Calculated properties

We ran RPA+ on HSE06's orbitals on a neutral fluorine-site vacancy (VF) in rock salt potassium fluoride (q=0, unpaired electrons: 1) (remark: not checked against measurements) and found that its formation energy (against half a free F2 molecule) is 6.70 eV.
When Tl2SnAs2S6 (P-3) is measured, the band gap is 1.68 eV (powder, diffuse reflectance). We ran HSE06 on Tl2SnAs2S6 (P-3) and found that its calculated band gap is 1.7 eV.
When CaIrTeO<sub>6</sub> (#163) is calculated with r2SCAN, the formation energy is -1.6 eV/atom.
We ran r2SCAN on HfZr<sub>2</sub>As<sub>2</sub> (#127) and found that its resistivity times mean free path along worst axis is 33.9 ×10⁻¹⁶ Ω m².
When C<sub>8</sub>H<sub>8</sub>F<sub>4</sub>I<sub>2</sub>N<sub>2</sub> (#14) is calculated with r2SCAN+rVV10, the mean Bader charge (C) is 0.56 e, the mean Bader charge (H) is 0.06 e, the mean Bader charge (N) is -1.33 e, the mean Bader charge (I) is 0.21 e and the mean Bader charge (F) is -0.68 e.
We ran r2SCAN+rVV10 on CsScUSe5 (Cmcm) and found that its energy above hull is 0.0 meV/atom, its cohesive energy is 4.65 eV/atom, its density is 5.86 g/cm³ and its formation energy with spin-orbit coupling is -1.583 eV/atom.
We ran r2SCAN on SrIr<sub>2</sub>Al<sub>2</sub> (#129) and found that its shear modulus is 46.5 GPa, its Young's modulus is 124 GPa, its Poisson ratio is 0.33, its density is 9.22 g/cm³, its hydrostatic bulk modulus is 119 GPa and its universal anisotropy index is 0.13.
We ran r2SCAN on Rh<sub>3</sub>Au (#65) (on the lattice of Pt3Au) and found that its density of states within about 0.2 eV of the Fermi level is 1.807 states/eV per atom and its mean Fermi velocity is 2.946 10⁵ m/s.
When Ba<sub>2</sub>BiMnS<sub>5</sub> (#36) is calculated with r2SCAN+rVV10, the hole mass (along a) is 4.7 m_e, the hole mass (along b) is 10 m_e and the hole mass (along c) is 23 m_e.
We ran r2SCAN on Y2Co5Ni12 (R-3m) and found that its states at the Fermi level per eV per atom of its element (Y 4d) is 0.31, its states at the Fermi level per eV per atom of its element (Co 3d) is 0.82 and its states at the Fermi level per eV per atom of its element (Ni 3d) is 0.81.
When Mg<sub>2</sub>CoIr<sub>5</sub>B<sub>2</sub> (#127) is calculated with r2SCAN (remark: without LO-TO splitting), the highest zone-center phonon frequency is 589 cm-1.
When ZrRuI6 (P31m) is calculated with r2SCAN+rVV10 shifted to the HSE06 gap, the refractive index at long wavelengths is 2.43, the electronic permittivity is 5.92, the refractive index at 589 nm is 2.67, the birefringence at long wavelengths is 0.262, the birefringence at 589 nm is 0.377 and the onset of direct absorption at 1 per μm is 2.62 eV.
We ran r2SCAN on MgAgGa (#187) and found that its absorption of a small sphere in water (400 to 700 nm) is 8.5 μm²/μm³ and its absorption of a small sphere in water (700 to 1350 nm) is 4.4 μm²/μm³.
We ran r2SCAN+rVV10 on Fm-3m Au(100) on Fm-3m RbF(100), fit 2 (remark: this method failed a lab check: work of separation) and found that its work of separation is 0.352 J/m².
We ran r2SCAN+rVV10 on TlSbTeSe (#160) and found that its rms displacement along one axis at 298 K (Tl) is 0.152 Å, its rms displacement along one axis at 298 K (Sb) is 0.142 Å, its rms displacement along one axis at 298 K (Te) is 0.108 Å and its rms displacement along one axis at 298 K (Se) is 0.122 Å.
When KTl<sub>3</sub>Br<sub>4</sub> (#65) is calculated with r2SCAN+rVV10, the distance to the next valence band is 1.19 eV.
We ran r2SCAN+SOC on Au<sub>2</sub>CuAgIn<sub>8</sub> (#139) and found that its volume is 23 Å³/atom.
We ran r2SCAN on LuBi<sub>2</sub>O<sub>4</sub>Cl (#123) and found that its electron mass (in the ab plane) is 0.25 m_e and its electron mass (along c) is 0.43 m_e.
When ScRuRhGa (#47) is calculated with r2SCAN, the shear modulus is 79.2 GPa, the Young's modulus is 208 GPa, the Poisson ratio is 0.31, the density is 8.98 g/cm³, the hydrostatic bulk modulus is 182 GPa and the universal anisotropy index is 0.19.
We ran r2SCAN + SOC on BaAg<sub>2</sub>SnS<sub>4</sub> (#23) (remark: The undoped crystal's own electrons and holes change the coefficient by 10 μV/K or more up to 10¹⁸ per cm³ at 900 K, and the second set's often at heavier doping and lower temperature too. Those values hang on the gap, and on giving electrons and holes the same relaxation time. r2SCAN usually makes a gap too narrow. HSE06 gives these bands a gap of 1.38 eV) and found that its undoped Seebeck coefficient (a, 600 K) is -230 μV/K, its undoped Seebeck coefficient (a, 900 K) is -151 μV/K, its undoped Seebeck coefficient (b, 600 K) is -6 μV/K, its undoped Seebeck coefficient (b, 900 K) is 27 μV/K, its undoped Seebeck coefficient (c, 600 K) is -188 μV/K and its undoped Seebeck coefficient (c, 900 K) is -124 μV/K.
When Mg<sub>14</sub>NiZn (#38) is calculated with r2SCAN, the colour CIELAB (L*) is 94, the colour CIELAB (a*) is 0.00, the colour CIELAB (b*) is -1 and the colour CIELAB (C*) is 1.
When BiScSe<sub>3</sub> (#11) is calculated with r2SCAN+rVV10, the bulk modulus is 38 GPa.
When BiZn<sub>2</sub>SbO<sub>6</sub> (#146) is calculated with r2SCAN, the shear modulus is 50.2 GPa, the Young's modulus is 131 GPa, the Poisson ratio is 0.31, the density is 7.02 g/cm³, the hydrostatic bulk modulus is 97.8 GPa and the universal anisotropy index is 1.4.
We ran PBEsol on Mg4ZnCu3 (P4/mmm) and found that its volume is 16 Å³/atom.
When MgVP<sub>2</sub>O<sub>7</sub> (#2) is calculated with r2SCAN+U, the mean Bader basin volume (Mg) is 5.4 Å³, the mean Bader basin volume (V) is 10.6 Å³, the mean Bader basin volume (P) is 2.7 Å³ and the mean Bader basin volume (O) is 14.3 Å³.
When Rb2LiYCl6 (Fm-3m) is calculated with HSE06+BSE, the binding energy of the lowest direct exciton is 1.635 eV, the energy of the lowest bright exciton is 5.251 eV and the refractive index at 589 nm with excitons is 1.850.
When antisite calcium on the strontium sublattice (CaSr) in ordered Sr<sub>0.5</sub>Ca<sub>0.5</sub>CO<sub>3</sub> (#26) (in the growth that favours it most) is calculated with r2SCAN with HSE06 band edges (remark: further charges may be stable), the formation energy with Fermi level in mid gap is 0.15 eV.
We ran HSE06 on Ag<sub>2</sub>GeS<sub>2</sub>Te (#44) and found that its volume is 25 Å³/atom.
When Tl4GeSiS6 (P1) is calculated with HSE06, the calculated least direct gap is 2.59 eV, the calculated band gap with spin-orbit coupling is 2.28 eV and the calculated least direct gap with spin-orbit coupling is 2.42 eV.
We ran r2SCAN on calcium orthotellurate (#14) (at 600 K) and found that its lattice thermal conductivity within one 100 nm grain (a) is 1.7 W/(m K), its lattice thermal conductivity within one 100 nm grain (b) is 1.8 W/(m K) and its lattice thermal conductivity within one 100 nm grain (c) is 1.7 W/(m K).
When V4CrCo (P4/mmm) is calculated with r2SCAN, the interband ε2 (3 eV) is 26 and the interband ε2 (5 eV) is 9.7.
When La<sub>2</sub>CoAl<sub>4</sub>Ge<sub>2</sub> (#139) is calculated with r2SCAN, the absorption of a small sphere in water (400 to 700 nm) is 11 μm²/μm³ and the absorption of a small sphere in water (700 to 1350 nm) is 4.9 μm²/μm³.